First-principles data

| compound | symmetry | system | experiment | functional | remark | result |
|---|---|---|---|---|---|---|
| CrW₂ | No. 139 | - | - | r2SCAN | - | resistivity times mean free path along worst axis 9.22 ×10⁻¹⁶ Ω m² |
| TaPt6Pb | Amm2 | - | - | PET-OMat-S (machine-learned potential) | - | transverse speed of sound in a polycrystal 1.581 km/s; elastic Debye temperature 207.1 K |
| NbAlBa₂O₆ | No. 225 | uniaxial [111] strain of +1% | - | HSE06 | - | calculated smallest direct gap 4.421 eV |
| V₂CrAg₂Te₆ | No. 12 | - | - | r2SCAN+rVV10 | - | nearest neighbours (V–Te) 2.71 Å; nearest neighbours (Ag–Te) 2.72 Å; nearest neighbours (Cr–Te) 2.74 Å |
| Cd₂CaAs₂ | No. 164 | - | - | r2SCAN | - | electron Frohlich coupling 0.271; electron polaron binding 7.0 meV; electron polaron mass 0.086 m_e; hole Frohlich coupling 0.500; hole polaron binding 13 meV; hole polaron mass 0.34 m_e |
| Ni₂Np | No. 166 | uniaxial [0001] strain of +1% | unstrained Ni2Np (Fd-3m): volume 14.90 Å³/atom (diffraction) | PBEsol | - | volume 14 Å³ per atom |
| In₂CaO₄ | No. 227 | - | - | r2SCAN | - | volume 14 Å³ per atom |
| Zn₄SeS₂Te | No. 8 | under uniaxial strain of +3.6% in the [100] direction, other dimensions fixed | - | Stillinger-Weber (force field) | - | lowest optical phonon at the zone centre (negative if imaginary) 83.36 cm⁻¹ |
| In2SbP | P-4m2 | (001) surface, ending in Sb over In and, on the other side, ending in In over P | - | r2SCAN+rVV10 | - | mean surface energy 0.88 J/m²; mean tensile surface stress averaged over directions 1.0 N/m |
| InGa2Sb3 | Cc | - | - | r2SCAN + spin-orbit coupling | The undoped crystal's own electrons and holes change the coefficient by 10 μV/K or more up to 10¹⁸ per cm³ at 300 K, up to 10¹⁹ at 600 K and up to 10¹⁹ at 900 K, and the second set's often at heavier doping and lower temperature too. Those values, of which some even have their sign reversed, hang on the gap, and on giving electrons and holes the same relaxation time. r2SCAN usually makes a gap too narrow. HSE06 gives these bands a gap of 0.40 eV | undoped conductivity over relaxation time (third, 300 K) 0.081 ×10¹⁸ per Ω m s; undoped conductivity over relaxation time (third, 600 K) 0.45 ×10¹⁸ per Ω m s; undoped conductivity over relaxation time (third, 900 K) 1.1 ×10¹⁸ per Ω m s |
| MgZn3O4 | Cm | - | - | r2SCAN + spin-orbit coupling | - | valence spin splitting 0.00 meV; conduction spin splitting 0.00 meV |
| Ni₄Fe | No. 87 | - | - | HISS | doubtful: it relaxed to a cell whose proportions differ from the given one's by over 8% | volume 12 Å³ per atom |
| Pt₂BaGe | No. 59 | - | - | r2SCAN | - | resistivity times mean free path along worst axis 90.7 ×10⁻¹⁶ Ω m² |
| NiSc2TiO6 | R3 | - | - | r2SCAN+U | - | energy above hull 24 meV/atom; density 4.47 g/cm³ |
| ZrBaGe₂O₇ | No. 5 | at a temperature of 600 K | - | r2SCAN | - | cubic forces at classical thermal displacements percent of harmonic 22; four phonon percent of heat carrying phonons scattering 14; tunnelling percent of conductivity 24 |
| orthorhombic Mo₂C | - | at a temperature of 600 K | - | r2SCAN | - | frequency below which heat is carried (50%) 110 cm-1; frequency below which heat is carried (90%) 222 cm-1 |